Task: estimate the r²SCAN+U+rVV10 result for orthorhombic FeTlI<sub>3</sub> in Pnma.
Answer: net magnetization 0.00 μB per atom

Task: estimate the HISS result for Ta3NbRu2 in Pm.
Answer: calculated bandgap energy 0.00 eV

Task: estimate the DFT-r2SCAN result for cubic Al<sub>2</sub>Fe<sub>21</sub>B<sub>6</sub> in Fm-3m.
Answer: Al local moment -0.12 Bohr magnetons and B local moment -0.20 Bohr magnetons

Q: What does DFT-r2SCAN give for cubic ZnCoZrSc in F-43m?
A: The mean Bader charge on scandium atoms is 1.47 e, the mean Bader charge on zirconium atoms is 1.22 e, the mean Bader charge on cobalt atoms is -1.48 e and the mean Bader charge on zinc atoms is -1.21 e.

Task: estimate the DFT-r2SCAN result for rhombohedral CaCs<sub>2</sub>S<sub>2</sub>O<sub>8</sub> in R-3m.
Answer: enthalpy of formation -2.16 eV/atom

Q: What does DFT (LDA) give for tetragonal Ga<sub>2</sub>ZnGeN<sub>4</sub> in I-42m?
A: The enthalpy of formation is -0.60 eV/atom.

Q: What does DFT-r2SCAN give for hexagonal Al<sub>12</sub>Pd<sub>7</sub>Sr<sub>2</sub> in P-6?
A: The volume-normalised absorption cross-section of a small spherical particle in water over 400–700 nm is 18 μm²/μm³ and the volume-normalised absorption cross-section of a small spherical particle in water over 700–1350 nm is 4.6 μm²/μm³.

Q: What does PBE0 give for orthorhombic ZnSiN2 in Pna21?
A: The calculated minimum direct energy gap is 5.90 eV.

Q: What does DFT-r2SCAN give for the Hf<sub>In</sub>–C<sub>O</sub> pair in bixbyite indium oxide in Ia-3 (remark: C_O–Hf_In(+2) has rearranged away from the named sites)?
A: The metastable trap level E<sub>t</sub> − E<sub>v</sub> (3+/2+) is 1.19 eV and the metastable trap level E<sub>t</sub> − E<sub>v</sub> (2+/+) is 1.82 eV.

Task: estimate the DFT-r2SCAN result for orthorhombic RhMnP<sub>2</sub> in Pmc2<sub>1</sub>.
Answer: d ln M/d ln V 2.79 and B 112 GPa

Q: What does DFT-r2SCAN give for tetragonal Sn<sub>2</sub>AuPtBa in P4/nmm?
A: The volume is 25.1 Å^3/atom.

Task: estimate the HSE06 with r²SCAN's spin-orbit shift result for a vertical In2Se3-oct/SiH heterostructure of monolayers (remark: unreliable, as it has next to no gap).
Answer: calculated energy gap of the bottom layer 2.91 eV and calculated energy gap of the top layer 1.50 eV

Q: What does DFT-r2SCAN give for monoclinic Sn<sub>2</sub>GaY<sub>2</sub> in C2/m?
A: The gallium electric field gradient (V<sub>zz</sub>) is 1.16 ×10²¹ V/m², the electric field gradient asymmetry η at the gallium nucleus is 0.48, the absolute value of eQV_zz/h at the gallium nucleus is 4.78 MHz and the highest Ga NQR frequency is 2.48 MHz.

Q: What does DFT-HSE06 give for triclinic C<sub>12</sub>H<sub>8</sub>BrF<sub>3</sub>N<sub>2</sub>O<sub>3</sub> in P-1?
A: The calculated minimum direct energy gap is 3.06 eV and the calculated band gap including spin-orbit coupling is 3.03 eV.

Task: estimate the PET-OMat-S (machine-learned potential) result for rhombohedral Pb<sub>3</sub>Si<sub>13</sub> in R3m.
Answer: volume 23.8 Å^3/atom

Task: estimate the DFT-HSE06 result for BiGaTeO6 in P312.
Answer: calculated bandgap energy 3.67 eV
In the lab, BiGaTeO6 (P312) shows a band gap of 3.49 eV (298 K, UV-vis diffuse reflectance).

Task: estimate the SOGGA result for the Zn<sub>Ga</sub> defect (site 3 of 6) in trigonal Ga<sub>6</sub>P<sub>5</sub>Sb in P3m1 (1 of 18 replaced).
Answer: substitution energy 0.30 eV

Q: What does DFT-r2SCAN give for orthorhombic SnCuZr in Pnma?
A: The volume-normalised absorption cross-section of a small spherical particle in water over 400–700 nm is 13 μm²/μm³ and the volume-normalised absorption cross-section of a small spherical particle in water over 700–1350 nm is 5.6 μm²/μm³.

Q: What does DFT (LDA) give for SrPtSn3 in I4mm?
A: The density of states within about 0.2 eV of the Fermi energy is 0.348 states/eV per atom.

Q: What does DFT-PBEsol give for LiKPdH2 in I4mm?
A: The volume is 15.7 Å^3/atom.

Task: estimate the r²SCAN+U+rVV10 result for tetragonal NiCs<sub>2</sub>O<sub>2</sub> in I4/mmm.
Answer: valence-band hole effective mass within the ab plane 24 mₑ and hole effective mass along [001] 15 mₑ

Q: What does DFT-r2SCAN give for orthorhombic rhodium tetrafluoride in Fdd2 (calculated at 300 K)?
A: The a-axis phonon thermal conductivity κ<sub>ph</sub> is 4.9 W/m-K, the lattice thermal conductivity along the b axis is 6.8 W/m-K and the κ<sub>L</sub> along c is 3.1 W/m-K.

Q: What does DFT-r2SCAN give for hexagonal Co<sub>3</sub>Hf<sub>5</sub> in P6<sub>3</sub>/mcm?
A: The net magnetization is 0.00 μB per atom.

Q: What does r²SCAN+SOC give for holes in GaTiSbO6 in P42nm?
A: The thermopower at 900 K for a doping level of 1e+18 cm⁻³ is 696 μV K⁻¹, the thermopower at 900 K for a doping level of 1e+19 cm⁻³ is 498 μV K⁻¹, the thermopower at 900 K for a doping level of 1e+20 cm⁻³ is 302 μV K⁻¹ and the thermopower at 900 K for a doping level of 1e+21 cm⁻³ is 129 μV K⁻¹.